Calculated properties

1. Ga4SiO8 in #12: r2SCAN meta-GGA V/N 10.4 Å3/atom
2. BaMg2AgAl in #107: SOGGA V/N 26.0 Å3/atom
3. BeInAlS4 in I-4: MACE-MPA-0 (machine-learned potential) V/N 21.5 Å3/atom
4. double perovskite Sr2CuWO6, under biaxial strain of -1.5% in the (100) plane: CHGNet 0.3.0 (machine-learned potential) V/N 12.8 Å3/atom [measured: unstrained Sr2CuWO6 (I4/m): volume 12.32 Å³/atom (diffraction)]
5. Ag2Bi2SeSF4 in #38: r2SCAN meta-GGA V/N 20.7 Å3/atom
6. chalcostibite CuSbS2: vdW-DF3-opt2 V/N 20.7 Å3/atom [measured: volume 20.69 Å³/atom (diffraction)]
7. stannite-type Cu2ZnSiTe4: AM05 V/N 26.2 Å3/atom
8. VMo3Cr4 in #47: r2SCAN meta-GGA V/N 13.4 Å3/atom